Computed values

non-crystalline cobalt-iron-niobium (65 at.% Co, 22 at.% Fe and 13 at.% Nb)
functional: r2SCAN
remark: a learned potential made the glass
material density: 8.630 g cm⁻³
average coordination number: 12.673
mean bond length ⟨d⟩: 2.590 Å
energy of formation from the elements: 0.074 eV atom⁻¹

Nb2S (space group P4/nmm), +3% uniaxial strain along [110], other dimensions held
functional: rVV10
lowest zone-center optical phonon frequency (negative if imaginary): 56.13 cm⁻¹

Y4PtSe2S (space group P2/m), point defect Lu(Y) (next to 1 Pt, 2 S and 3 Se), site fraction 1/16
functional: N12
remark: doubtful: it includes the strain energy of another functional's geometry
substitutional energy: 0.31 eV

Ba8Au2Ge (space group Cm)
functional: r2SCAN
computed band gap: 0.00 eV

ordered GaP0.5Sb0.5 (010) (space group C2/m), 7.3 Å slab
functional: r2SCAN
work function φ: 4.67 eV

double perovskite Sr2YMoO6
functional: r²SCAN+U
effective mass of electrons: 1.10 mₑ

Mg3SeO6 (space group R-3)
functional: r2SCAN
E_hull: 14 meV/atom
crystal binding energy relative to isolated atoms: 4.59 eV atom⁻¹
D_calc: 4.04 g cm⁻³

ZrAl3-type Pd3In (space group I4/mmm), at 300 K
functional: r2SCAN
remark: metallic, and in good metals electrons carry most of the heat; the lattice part leaves out scattering by electrons, so may be too high
electronic thermal conductivity κe at 300 K estimated using the Wiedemann-Franz law: 85 W/(m·K)
κ_lat (a axis): 5.3 W/(m·K)
lattice thermal conductivity along the b axis: 5.3 W/(m·K)
lattice part of the thermal conductivity along c: 6.0 W/(m·K)

BaPb2Bi2 (space group R-3m)
functional: r²SCAN+rVV10
compression modulus: 32 GPa

Pb5(PO4)3Cl (space group P63/m)
functional: PBEsol
volume: 15.0 Å^3/atom
observed: volume = 15.14 Å³/atom (diffraction)

CdHfO3 (space group R-3), +2.4% (10-10) biaxial strain, out-of-plane dimension fixed
functional: PBEsol
lowest zone-center optical phonon frequency (negative if imaginary): 89.32 cm⁻¹

CdSiSb2 (space group I-42d), (100) surface
functional: r²SCAN+rVV10
surface energy: 0.67 J/m2

ordered CuSb0.5As0.5 (space group Amm2)
functional: r2SCAN
compression modulus: 76 GPa

LuAlSi (space group I4_1md)
functional: vdW-DF-cx
enthalpy of formation: -0.51 eV atom⁻¹

BaAg2AlSe4 (space group I-42m)
functional: LDA
near-Fermi-level density of states (DOS, window half-width ≈ 0.2 eV): 0.386 states/eV per atom

double perovskite NaCa2IO6, point defect O(i)
functional: HSE06
trap level Et − Ev (2+/+): 0.65 eV
trap depth Ec − Et (2+/+): 4.24 eV
trap level Et − Ev (+/0): 1.20 eV
trap depth Ec − Et (+/0): 3.69 eV
trap level Et − Ev (0/2-): 4.12 eV
trap depth Ec − Et (0/2-): 0.77 eV

Ba2SnGe2 (space group Cmmm)
functional: r2SCAN
ε″ (interband, 3 eV): 11
ε″ (interband, 5 eV): 6.3

Ti2TaCrN3 (space group C2/m)
functional: PET-OMat-S (machine-learned potential)
formation energy referenced to the I4/mmm phases of Ti2Cr2N3 and Ti2Ta2N3: 12.53 meV/atom

β-Li3TaO4 (space group C2/c), point defect v(O), 8f site at (0.2, 0.12, 0.37)
functional: HSE06
remark: further charges may be stable
trap level Et − Ev (-/2-): 5.57 eV
trap depth Ec − Et (-/2-): 0.64 eV

BGa3Al4N8 (space group P3m1)
functional: PBEsol
lowest zone-center optical phonon frequency (negative if imaginary): 68.96 cm⁻¹
⟨ε∞⟩: 5.118
n_avg (long-wavelength limit, mean over directions): 2.262
birefringence (ne − no): 0.005

La2GeS (space group R-3m)
functional: r²SCAN+rVV10
ratio of absorption cross-section to particle volume for a small sphere suspended in water at wavelengths of 400 to 700 nm: 16 μm²/μm³
ratio of absorption cross-section to particle volume for a small sphere suspended in water at wavelengths of 700 to 1350 nm: 8.2 μm²/μm³

Bi4O5I2 (space group P2_1)
functional: r²SCAN shifted to the HSE06 gap
RI (long-wavelength limit): 2.40
optical dielectric constant: 5.77
refractive index n (λ = 589 nm): 2.54
long-wavelength birefringence: 0.058
birefringence at a wavelength of 589 nm: 0.071
Vd: 14

Y3BiSe2 (space group P-3m1)
functional: r²SCAN+rVV10
compression modulus: 76 GPa

trirutile MgTa2O6
functional: HSE06
cell length a: 4.723 Å
c: 9.185 Å
observed: a = 4.719, c = 9.2 Å (trirutile)